Computed values

C10H22MnN4O16P4 [P-1] by r2SCAN + SOC => spin magnetization 0.11 T
monoclinic MnO12TiV4 [C2, monoclinic] by r2SCAN + SOC => spin magnetization 0.33 T
Co5Ir3 [C2/c] by r2SCAN + SOC => spin magnetization 1.28 T
CrSiTe3 [R-3] by r2SCAN + SOC => spin magnetization 0.25 T; vs measured: saturation moment per atom = 0.56 μB (single crystal, 2 K, vibrating sample magnetometry)
Ti2V11 [R-3m] by r2SCAN + SOC => spin magnetization 0.11 T
monoclinic CoFe3Pd4 [C2/m, monoclinic] by r2SCAN + SOC => spin magnetization 1.39 T
tetragonal MnRu5V2 [I4/mmm, tetragonal] by r2SCAN + SOC => spin magnetization 0.33 T
monoclinic CuMn4O8 [C2/m, monoclinic] by r2SCAN + SOC => spin magnetization 1.00 T